[r2SCAN] Pt5 Si3 Sr1 (space group Cmcm): average volume per atom = 17.4 A^3/atom
[HSE06] InGaAl2S6 (space group C2/c): theoretical smallest direct gap = 2.61 eV, theoretical band gap in the presence of spin-orbit coupling = 2.44 eV
[TASK] Ag3HgVO4 (space group P1): theoretical energy difference ΔEg between the smallest direct and fundamental band gaps in TASK = 0.16 eV
[PET-MAD-S 1.6 (machine-learned potential)] Mg4 Pb1 Se2 Te3 (space group C2/m): lowest zone-center optical phonon frequency (negative if imaginary) = 54.01 cm⁻¹
[r2SCAN+U+rVV10] Br2 Co1 H2 (space group C2/m): average volume per atom = 20.6 A^3/atom
[HSE06] Ba1 O3 Th1 (space group Pnma): theoretical smallest direct gap = 5.54 eV
[HSE06] Co1 Mn1 (space group Pm-3m), (110) in-plane biaxial strain of +2.4% (remark: doubtful): lowest zone-center optical phonon frequency (negative if imaginary) = 213.4 cm⁻¹
[HSE06] Ba3 O9 Sr1 Ta2 (space group P-3m1), (0001) in-plane biaxial strain of +1%: theoretical minimum vertical band gap = 4.925 eV
[r2SCAN] Au4 Bi1 Mg5 (space group P4/mmm): modulus of elasticity in shear = 13 GPa, elastic modulus = 38 GPa
[r2SCAN+rVV10] MgGa2Te4 (space group R-3m), at 600 K: lattice thermal conductivity along the a axis within a single 100 nm grain = 2.1 W/(m K), phonon thermal conductivity in the b direction inside one 100 nm grain = 2.1 W/(m K), grain-interior phonon thermal conductivity parallel to c at 100 nm grain size = 0.35 W/(m K)
[r2SCAN+rVV10] rhombohedral Cs4PbBr6: C11 = 22.2 GPa, C12 = 9.3 GPa, C13 = 9.6 GPa, C33 = 27.9 GPa, C44 = 9.9 GPa, C14 = -0.3 GPa
[r2SCAN] NbCoZn (space group P-62m): m(Nb) = -0.06 μB
[r2SCAN] Li4EuIn (space group F-43m): modulus of elasticity in shear = 13 GPa, elastic modulus = 33 GPa
[N12] Au1 Bi1 S2 (space group R-3m), (0001) in-plane biaxial strain of +0.75%: lowest zone-center optical phonon frequency (negative if imaginary) = 37.63 cm⁻¹, average high-frequency dielectric constant = 8.758, directionally averaged long-wavelength refractive index = 2.959
[r2SCAN] Al1 H5 Sr1 (space group Pbcm): upper limit of the phonon spectrum = 1821 cm⁻¹, highest long-wavelength LO phonon frequency ωLO = 1821 cm⁻¹, arithmetic mean of the phonon frequencies = 794 cm⁻¹, TD derived from the average phonon frequency = 1523 K, largest phonon DOS gap = 141 cm⁻¹, zero-point energy = 147.7 meV per atom
[r2SCAN] Rh2 Si2 Th1 (space group I4/mmm): rms atomic displacement of thorium per Cartesian direction at 0 K = 0.028 Å, rms atomic displacement of rhodium per Cartesian direction at 0 K = 0.033 Å, rms atomic displacement of silicon per Cartesian direction at 0 K = 0.046 Å
[r2SCAN] Bi14 Cr1 O24 (space group P1): E above hull = 0.0 meV per atom, cohesion energy = 4.03 eV per atom, theoretical density = 8.53 g/cm3, ΔHf (incl. SOC) = -1.210 eV per atom
[r2SCAN] wurtzite-stannite Cu2CdGeS4 (space group Pmn2_1): average volume per atom = 19.8 A^3/atom; vs observed: volume 19.85 Å³/atom (diffraction)
[r2SCAN] Ir2Co8NiPt (space group C2) (remark: doubtful: it includes the strain energy of another functional's geometry): E_f = 0.01 eV per atom
[PET-OMat-S+D3(BJ) (machine-learned potential)] Sb2 Se2 Te1 (space group R-3m): lowest zone-center optical phonon frequency (negative if imaginary) = 62.22 cm⁻¹
[r2SCAN+rVV10] Fd-3m La2Sn2O7(100) on Fd-3m Si(100): shortest distance across the interface = 1.68 Å
[r2SCAN+rVV10] Bi3 In1 Te4 (space group Pm): Fermi-level density of states g(EF) in the presence of SOC = 0.17 per eV per atom
[r2SCAN] Cu3 Ge1 O10 P2 (space group P2_1/m) (remark: without LO-TO splitting): highest Γ-point phonon frequency = 1134 cm⁻¹
[r2SCAN] Li2 Mg1 S4 Sn1 (space group I-4), 119Sn Mössbauer spectrum: Sn isomer shift δ (vs. CaSnO3 or SnO2) = 1.26 mm/s, Sn quadrupole splitting = 0.02 mm/s, Sn-site Vzz = -0.193 ×10²¹ V/m², η of the EFG at Sn = 0.00
[a hybrid's calculation of manganese's light (HSE06 ΔSCF on r2SCAN+U's structure, scaled to measurement)] niningerite (MgS): Mn²⁺ photoluminescence (PL) energy = 1.844 eV
[r2SCAN+rVV10] Ce1 Cs2 S6 Y2 (space group C2/m): E above hull = 17 meV per atom, cohesion energy = 5.14 eV per atom, theoretical density = 3.75 g/cm3
[r2SCAN+rVV10] K2NbI2Br4 (space group C2/m): E above hull = 12 meV per atom, cohesion energy = 3.28 eV per atom, theoretical density = 4.05 g/cm3, ΔHf (incl. SOC) = -1.337 eV per atom
[r2SCAN+rVV10] Lu3RhO6 (space group R-3): theoretical density = 9.24 g/cm3, energy relative to the most stable decomposition products = 28 meV per atom, cohesion energy = 6.79 eV per atom
[r2SCAN+rVV10] As1 Bi1 Ca2 In1 (space group P2_1/m): volume-normalized absorption cross section of a small nanosphere in water (400–700 nm) = 22 μm²/μm³, volume-normalized absorption cross section of a small nanosphere in water (700–1350 nm) = 5.4 μm²/μm³
[r2SCAN] Rh2 Sc3 Sn1 (space group P4/mmm): ωp = 3.51 eV, root mean square (RMS) electron velocity on the Fermi surface = 4.85 ×10⁵ m/s, ρλ = 21.2 ×10⁻¹⁶ Ω m², minimum unscreened plasma frequency = 3.31 eV, maximum plasma frequency = 3.87 eV, ρλ product along the best axis = 18.6 ×10⁻¹⁶ Ω m²
[r2SCAN] VMo4 (space group C2/m): bulk elastic modulus = 259 GPa
[r2SCAN with spin–orbit coupling] orthorhombic V2O5 (space group Pmmn), n-type carriers: maximum PF/τ at 300 K = 7.7 ×10¹⁰ W/(m K² s), maximum PF/τ at 600 K = 17 ×10¹⁰ W/(m K² s), maximum PF/τ at 900 K = 21 ×10¹⁰ W/(m K² s)